Calculated properties

Within PBEsol+DMFT, VWSi2C4 (space group P3m1) is found to have a Sommerfeld constant of 6.488 mJ/(mol K²). CoNi2 (space group C2/m) (-2% strain applied along the [010] axis) was studied in PBEsol+DMFT, where its Sommerfeld constant equals 58.11 mJ/(mol K²). CoCu5 (space group Cmmm) (in the PdCu5 lattice) was studied in PBEsol+DMFT, where its Sommerfeld constant equals 88.14 mJ/(mol K²). PtCo2PdNi4 (space group Pmmm) was studied in PBEsol+DMFT, where its Sommerfeld constant equals 193.92 mJ/(mol K²). Within PBEsol+DMFT, CoAg (space group P4/nmm) is found to have a Sommerfeld constant of 46.08 mJ/(mol K²). TiO (space group Fm-3m) was studied in PBEsol+DMFT, where its Sommerfeld constant equals 4.390 mJ/(mol K²). Within PBEsol+DMFT, InGa2TiP4 (space group P-42m) is found to have a Sommerfeld constant of 17.240 mJ/(mol K²). Within PBEsol+DMFT, Sr2RhFeSn2 (space group P-4m2) (remark: not the ground state) is found to have a Sommerfeld constant of 36.324 mJ/(mol K²). Within PBEsol+DMFT, Mg4Co (space group I4/m) is found to have a Sommerfeld constant of 6.155 mJ/(mol K²). a TiNbFe4(10-10) slab (space group P-3m1) (4.0 Å thick) was studied in PBEsol+DMFT, where its Sommerfeld constant equals 62.16 mJ/(mol K²). WMn2Pt (space group P4/mmm) was studied in PBEsol+DMFT, where its Sommerfeld constant equals 26.396 mJ/(mol K²). Within PBEsol+DMFT, HfTi2VSe8 (space group P2/m) is found to have a Sommerfeld constant of 52.43 mJ/(mol K²). LaCoSi3 (space group Fmm2) was studied in PBEsol+DMFT, where its Sommerfeld constant equals 4.545 mJ/(mol K²). Within PBEsol+DMFT, Ni3In (space group P63/mmc) (-1.6% uniaxial strain along [0001]) is found to have a Sommerfeld constant of 28.452 mJ/(mol K²). As measured, Ni3In (P63/mmc) has a Sommerfeld coefficient of 51.6 mJ/(mol K²) (with the phonons' share taken from Ni₃Sn, at a low temperature, from the heat capacity, on a sintered polycrystal). a Co2PtNiAl2(110) slab (space group P4mm) (5.9 Å thick) was studied in PBEsol+DMFT, where its Sommerfeld constant equals 47.892 mJ/(mol K²). Within PBEsol+DMFT, VSn2PtS8 (space group P2/m) (-3.6% strain applied along the [100] axis) is found to have a Sommerfeld constant of 26.34 mJ/(mol K²). Within PBEsol+DMFT, antiperovskite Co3PdN is found to have a Sommerfeld constant of 121.90 mJ/(mol K²). Within PBEsol+DMFT, a MgNiP(100) slab (space group P4/nmm) (9.4 Å thick) is found to have a Sommerfeld constant of 5.454 mJ/(mol K²). Ta3NbGa2 (space group Amm2) was studied in PBEsol+DMFT, where its Sommerfeld constant equals 12.624 mJ/(mol K²). BaTiRuAs2 (space group I-4m2) was studied in PBEsol+DMFT, where its Sommerfeld constant equals 7.610 mJ/(mol K²). V5S4 (space group I4/m) (-1.2% biaxial strain in the (100) plane) was studied in PBEsol+DMFT, where its Sommerfeld constant equals 17.847 mJ/(mol K²). Cr3Ge (space group Fm-3m) was studied in PBEsol+DMFT, where its Sommerfeld constant equals 15.960 mJ/(mol K²). Within PBEsol+DMFT, SrCo2GeP (space group Cm) is found to have a Sommerfeld constant of 18.480 mJ/(mol K²). RhCo6 (space group C2/m) was studied in PBEsol+DMFT, where its Sommerfeld constant equals 79.31 mJ/(mol K²).